compound  space group  functional  result  expt.
Pd₃CoLa₆  P2₁/c  DFT-r2SCAN  ω_p 1.60 eV; √⟨v_F²⟩ 1.76 ×10⁵ m/s; λ × ρ_0 36.8 ×10⁻¹⁶ Ω m²; lowest free-carrier plasma energy 1.55 eV; ħω_p (max) 1.64 eV; product of resistivity and electron mean free path along the most favourable axis 35.5 ×10⁻¹⁶ Ω m²  -
Mo2MnB2  Immm  DFT-r2SCAN  ω_p 4.55 eV; √⟨v_F²⟩ 4.23 ×10⁵ m/s; λ × ρ_0 10.9 ×10⁻¹⁶ Ω m²; lowest free-carrier plasma energy 4.43 eV; ħω_p (max) 4.75 eV; product of resistivity and electron mean free path along the most favourable axis 9.93 ×10⁻¹⁶ Ω m²  -
Al₁₃Zn₁₆  I4̄3m  DFT-r2SCAN  ω_p 5.61 eV; √⟨v_F²⟩ 8.77 ×10⁵ m/s; λ × ρ_0 14.9 ×10⁻¹⁶ Ω m²  -
Mo₉Se₁₁  P6₃/m  DFT-r2SCAN  ω_p 0.75 eV; √⟨v_F²⟩ 1.10 ×10⁵ m/s; λ × ρ_0 109 ×10⁻¹⁶ Ω m²; lowest free-carrier plasma energy 0.56 eV; ħω_p (max) 0.83 eV; product of resistivity and electron mean free path along the most favourable axis 92.6 ×10⁻¹⁶ Ω m²  -
Sr2CuAgN  P4/mmm  DFT-r2SCAN  ω_p 4.04 eV; √⟨v_F²⟩ 6.01 ×10⁵ m/s; λ × ρ_0 18.4 ×10⁻¹⁶ Ω m²; lowest free-carrier plasma energy 3.32 eV; ħω_p (max) 5.19 eV; product of resistivity and electron mean free path along the most favourable axis 11.2 ×10⁻¹⁶ Ω m²  -
Au₇Ag₄Ge  P1̄  DFT-r2SCAN  ω_p 6.04 eV; √⟨v_F²⟩ 9.40 ×10⁵ m/s; λ × ρ_0 13.5 ×10⁻¹⁶ Ω m²; lowest free-carrier plasma energy 5.72 eV; ħω_p (max) 6.51 eV; product of resistivity and electron mean free path along the most favourable axis 11.9 ×10⁻¹⁶ Ω m²  -
Ga₂CuY₂Ge  P6̄m2  DFT-r2SCAN  ω_p 3.72 eV; √⟨v_F²⟩ 4.71 ×10⁵ m/s; λ × ρ_0 18.0 ×10⁻¹⁶ Ω m²; lowest free-carrier plasma energy 2.28 eV; ħω_p (max) 4.26 eV; product of resistivity and electron mean free path along the most favourable axis 14.1 ×10⁻¹⁶ Ω m²  -
Co2RhIr9  P4/mmm  DFT-r2SCAN  ω_p 4.35 eV; √⟨v_F²⟩ 3.32 ×10⁵ m/s; λ × ρ_0 9.71 ×10⁻¹⁶ Ω m²; lowest free-carrier plasma energy 4.03 eV; ħω_p (max) 4.49 eV; product of resistivity and electron mean free path along the most favourable axis 9.27 ×10⁻¹⁶ Ω m²  -
AlMgLa₃  Cmcm  DFT-r2SCAN  ω_p 2.14 eV; √⟨v_F²⟩ 2.78 ×10⁵ m/s; λ × ρ_0 31.8 ×10⁻¹⁶ Ω m²; lowest free-carrier plasma energy 1.18 eV; ħω_p (max) 2.55 eV; product of resistivity and electron mean free path along the most favourable axis 23.1 ×10⁻¹⁶ Ω m²  -
Al  Pm3̄n  DFT-r2SCAN  ω_p 9.94 eV; √⟨v_F²⟩ 12.5 ×10⁵ m/s; λ × ρ_0 6.70 ×10⁻¹⁶ Ω m²  Al (Fm-3m): plasma energy = 14.8 eV, product of resistivity and mean free path = 7.6 10⁻¹⁶ Ω m² (single crystal, by Fuchs' model, residual resistivity against thickness)
La₃Ca₂Sb₃  P6₃/mcm  r²SCAN+rVV10  ω_p 1.50 eV; √⟨v_F²⟩ 2.79 ×10⁵ m/s; λ × ρ_0 67.5 ×10⁻¹⁶ Ω m²; lowest free-carrier plasma energy 1.24 eV; ħω_p (max) 1.91 eV; product of resistivity and electron mean free path along the most favourable axis 45.9 ×10⁻¹⁶ Ω m²  -
BaRhSi3  I4mm  DFT-r2SCAN  ω_p 4.02 eV; √⟨v_F²⟩ 5.97 ×10⁵ m/s; λ × ρ_0 19.6 ×10⁻¹⁶ Ω m²; lowest free-carrier plasma energy 3.93 eV; ħω_p (max) 4.19 eV; product of resistivity and electron mean free path along the most favourable axis 18.5 ×10⁻¹⁶ Ω m²  -
CaCuZn3  Cmcm  DFT-r2SCAN  ω_p 4.98 eV; √⟨v_F²⟩ 6.69 ×10⁵ m/s; λ × ρ_0 14.5 ×10⁻¹⁶ Ω m²; lowest free-carrier plasma energy 4.67 eV; ħω_p (max) 5.48 eV; product of resistivity and electron mean free path along the most favourable axis 12.8 ×10⁻¹⁶ Ω m²  -
shandite-type Pb₂Pd₃Se₂  -  DFT-r2SCAN  ω_p 2.08 eV; √⟨v_F²⟩ 2.96 ×10⁵ m/s; λ × ρ_0 41.9 ×10⁻¹⁶ Ω m²; lowest free-carrier plasma energy 2.05 eV; ħω_p (max) 2.16 eV; product of resistivity and electron mean free path along the most favourable axis 36.7 ×10⁻¹⁶ Ω m²  -
Ni₆Mo₂P₃  Pmmn  DFT-r2SCAN  ω_p 2.03 eV; √⟨v_F²⟩ 1.64 ×10⁵ m/s; λ × ρ_0 22.1 ×10⁻¹⁶ Ω m²; lowest free-carrier plasma energy 1.84 eV; ħω_p (max) 2.30 eV; product of resistivity and electron mean free path along the most favourable axis 17.0 ×10⁻¹⁶ Ω m²  -
CrMoNb₂  P4/mmm  DFT-r2SCAN  ω_p 5.63 eV; √⟨v_F²⟩ 4.99 ×10⁵ m/s; λ × ρ_0 8.41 ×10⁻¹⁶ Ω m²; lowest free-carrier plasma energy 4.22 eV; ħω_p (max) 6.21 eV; product of resistivity and electron mean free path along the most favourable axis 6.94 ×10⁻¹⁶ Ω m²  -
Pt  -  DFT-r2SCAN  ω_p 8.86 eV; √⟨v_F²⟩ 4.81 ×10⁵ m/s; λ × ρ_0 3.60 ×10⁻¹⁶ Ω m²  plasma energy = 5.15 eV (fcc, optical)
Rh₃RuLa₂Ge₄  P4̄m2  DFT-r2SCAN  ω_p 3.28 eV; √⟨v_F²⟩ 4.35 ×10⁵ m/s; λ × ρ_0 20.8 ×10⁻¹⁶ Ω m²; lowest free-carrier plasma energy 2.87 eV; ħω_p (max) 3.98 eV; product of resistivity and electron mean free path along the most favourable axis 15.5 ×10⁻¹⁶ Ω m²  -
Cu₄Ge  Imma  DFT-r2SCAN  ω_p 6.37 eV; √⟨v_F²⟩ 8.22 ×10⁵ m/s; λ × ρ_0 10.6 ×10⁻¹⁶ Ω m²; lowest free-carrier plasma energy 5.88 eV; ħω_p (max) 6.90 eV; product of resistivity and electron mean free path along the most favourable axis 9.18 ×10⁻¹⁶ Ω m²  -
La2RhIn6Sn2  P4/mmm  DFT-r2SCAN  ω_p 4.27 eV; √⟨v_F²⟩ 6.43 ×10⁵ m/s; λ × ρ_0 18.7 ×10⁻¹⁶ Ω m²; lowest free-carrier plasma energy 3.28 eV; ħω_p (max) 4.69 eV; product of resistivity and electron mean free path along the most favourable axis 15.9 ×10⁻¹⁶ Ω m²  -
ScMgPdIn  F-43m  DFT-r2SCAN  ω_p 2.46 eV; √⟨v_F²⟩ 3.77 ×10⁵ m/s; λ × ρ_0 32.0 ×10⁻¹⁶ Ω m²  -
Cu₃NiSr₂  Fmmm  DFT-r2SCAN  ω_p 3.96 eV; √⟨v_F²⟩ 5.29 ×10⁵ m/s; λ × ρ_0 17.7 ×10⁻¹⁶ Ω m²; lowest free-carrier plasma energy 3.67 eV; ħω_p (max) 4.21 eV; product of resistivity and electron mean free path along the most favourable axis 15.0 ×10⁻¹⁶ Ω m²  -
Ga₉MgY₂  P4/mmm  DFT-r2SCAN  ω_p 6.34 eV; √⟨v_F²⟩ 8.66 ×10⁵ m/s; λ × ρ_0 11.3 ×10⁻¹⁶ Ω m²; lowest free-carrier plasma energy 5.84 eV; ħω_p (max) 6.58 eV; product of resistivity and electron mean free path along the most favourable axis 10.9 ×10⁻¹⁶ Ω m²  -
GaAuCu₂  P4/mmm  DFT-r2SCAN  ω_p 8.57 eV; √⟨v_F²⟩ 11.7 ×10⁵ m/s; λ × ρ_0 7.95 ×10⁻¹⁶ Ω m²; lowest free-carrier plasma energy 8.07 eV; ħω_p (max) 8.80 eV; product of resistivity and electron mean free path along the most favourable axis 7.67 ×10⁻¹⁶ Ω m²  -